[rVV10] SnGeSb2S5 (R3m, No. 160) (remark: without LO-TO splitting): highest phonon wavenumber at q = 0 (without LO–TO splitting) = 276 1/cm
[PET-MAD-S 1.6 (machine-learned potential)] RuPSe (P21/c, No. 14), pressure: 3 GPa (remark: without LO-TO splitting): highest phonon wavenumber at q = 0 (without LO–TO splitting) = 381 1/cm
[r2SCAN] ReFe4 (I4/mmm) (remark: without LO-TO splitting): highest phonon wavenumber at q = 0 (without LO–TO splitting) = 330 1/cm
[r2SCAN] In2O3 (Pbcn), -0.75% uniaxial strain along [010] (remark: without LO-TO splitting): highest phonon wavenumber at q = 0 (without LO–TO splitting) = 621 1/cm; vs experimental value: unstrained In2O3 (cubic bixbyite, Ia-3): highest zone-centre phonon 628 cm⁻¹ (powder, 300 K, Raman scattering)
[PBEsol] NaLiCdTiO4 (I-4), +1.5% biaxial strain in the (001) plane (remark: without LO-TO splitting): highest phonon wavenumber at q = 0 (without LO–TO splitting) = 720 1/cm
[PET-OMAD-S+D3(BJ) (machine-learned potential)] C4Te6 (P21/c, No. 14) (remark: without LO-TO splitting): highest phonon wavenumber at q = 0 (without LO–TO splitting) = 1471 1/cm
[HSE06] MnPtNi2 (P4/mmm) (remark: without LO-TO splitting): highest phonon wavenumber at q = 0 (without LO–TO splitting) = 251 1/cm
[r2SCAN] Mo3WN4 (P-6m2, No. 187), [11-20] axis strained uniaxially by -1.6% (remark: without LO-TO splitting): highest phonon wavenumber at q = 0 (without LO–TO splitting) = 609 1/cm
[MACE-MPA-0 (machine-learned potential)] CsNbO3 (P4mm, No. 99) (remark: without LO-TO splitting): highest phonon wavenumber at q = 0 (without LO–TO splitting) = 812 1/cm
[r2SCAN] SrTiO3 (R-3, No. 148) (remark: has imaginary modes; without LO-TO splitting): highest phonon wavenumber at q = 0 (without LO–TO splitting) = 701 1/cm; vs experimental value: SrTiO3 (cubic perovskite, Pm-3m): highest zone-centre phonon 544 cm⁻¹ (single crystal, 300 K, infrared ellipsometry)
[r2SCAN] pyrochlore Cu2Hg2SF6 (remark: has imaginary modes; without LO-TO splitting): highest phonon wavenumber at q = 0 (without LO–TO splitting) = 413 1/cm
[PET-OMAD-S (machine-learned potential)] AuCuHgGeS4 (I-4, No. 82), at the lattice parameters of AuCuHgSiS4 (remark: without LO-TO splitting): highest phonon wavenumber at q = 0 (without LO–TO splitting) = 366 1/cm
[HSE06] Cs2AlBr5 (P4/mmm, No. 123) (remark: without LO-TO splitting): highest phonon wavenumber at q = 0 (without LO–TO splitting) = 314 1/cm
[SevenNet-l3i5 (machine-learned potential)] HfTaW2C4 (Cmmm, No. 65) (remark: without LO-TO splitting): highest phonon wavenumber at q = 0 (without LO–TO splitting) = 639 1/cm
[r2SCAN] iodide sodalite (Na4Al3Si3O12I) (remark: without LO-TO splitting): highest phonon wavenumber at q = 0 (without LO–TO splitting) = 1095 1/cm
[PET-OMAD-S (machine-learned potential)] NiTi (P21/m, No. 11) (remark: without LO-TO splitting): highest phonon wavenumber at q = 0 (without LO–TO splitting) = 257 1/cm